Computed values

| Formula | Symmetry | Functional | Remark | E_f [eV per atom] | observed |
|---|---|---|---|---|---|
| K2PtF8 | C2/m | r2SCAN meta-GGA | - | -1.93 | - |
| RuPd3Si3Ge | Pm, monoclinic | PET-MAD-S 1.6 (machine-learned potential) | - | -0.49 | - |
| SbAs3 | Pmmn | r2SCAN meta-GGA | - | 0.04 | - |
| Gd(OH)S | P21/m, monoclinic | r2SCAN meta-GGA | - | -2.23 | - |
| Ti4Sb3 | I-43d | r2SCAN meta-GGA | - | -0.54 | - |
| LaV2Al20 | Fd-3m, cubic | r2SCAN meta-GGA | - | -0.22 | - |
| κ-aluminum fluoride | - | r2SCAN meta-GGA | - | -3.85 | AlF3 (R-3c): formation enthalpy = -1510 kJ/mol (298 K, Kubaschewski thermochemical tables) |
| La2CrO6 | C2/c, monoclinic | r2SCAN+rVV10 | - | -3.08 | - |
| YScPt4In2 | P-6m2, hexagonal | r2SCAN meta-GGA | - | -1.03 | - |
| kieserite-type FeSO4·H2O | - | revPBE | - | -1.04 | formation enthalpy = -1243 kJ/mol for FeH2SO5 (298.15 K, compiled experimental value) |
| RhSn2 | Cmce, orthorhombic | r2SCAN+rVV10 | - | -0.44 | - |
| ordered AlP0.75As0.25 | Pmm2, orthorhombic | LAK | doubtful: it includes the strain energy of another functional's geometry | -0.71 | - |
| Rb3PbGe2Cl9 | P-3m1, trigonal | r2SCAN+rVV10 | - | -1.59 | - |
| LuNi2Si2 | I4/mmm, tetragonal | r2SCAN meta-GGA | - | -0.85 | - |
| ZrTiSe4Br4 | C2, monoclinic | MACE-MPA-0+D3(BJ) (machine-learned potential) | - | -1.18 | - |
| Y2Pt2In | Immm, orthorhombic | DFT (PBEsol) | - | -1.03 | - |
| Si4GeSn3 | Cm | HSE06 hybrid DFT | doubtful: it includes the strain energy of another functional's geometry | 0.15 | - |
| GaRuO4 | P21/c, monoclinic | r2SCAN meta-GGA | - | -1.47 | - |
| NbP (niobium phosphide) | Pnma, orthorhombic | r2SCAN meta-GGA | - | -0.78 | - |
| LaRu4Sb12 | Im-3 | HSE06 hybrid DFT | - | -0.50 | - |
| YPt2Al | P63/mmc, hexagonal | rMS-RPBEl | doubtful: it includes the strain energy of another functional's geometry | -1.21 | - |
| Al3P2N | P-4m2, tetragonal | DFT (PBEsol) | - | -0.69 | - |
| Cs2Hg6S7 | P42nm, tetragonal | r2SCAN+rVV10 | - | -0.54 | - |
| BaCaFe4O7 | Cc, monoclinic | r2SCAN+U | - | -2.11 | - |
| Bi2AuPuO8 | P-1, triclinic | r2SCAN+U | - | -1.48 | - |
| Be6AsP3 | P-3m1 | r2SCAN meta-GGA | - | -0.21 | - |
| Rb2CaSe2 | Ibam, orthorhombic | r2SCAN+rVV10 | - | -1.62 | - |
| Ni12GaGe3 | P4/mmm | r2SCAN meta-GGA | - | -0.25 | - |
| Cs2PbCl2Br2 | I4/mmm | r2SCAN meta-GGA | - | -1.85 | - |
| Ca2Ni3CuSiGe | P3m1, trigonal | r2SCAN meta-GGA | - | -0.45 | - |
| Cs2ZnTeS | P21/m, monoclinic | r2SCAN+rVV10 | - | -1.11 | - |
| Sc2InYN4 | C2/m, monoclinic | DFT (PBEsol) | - | -1.43 | - |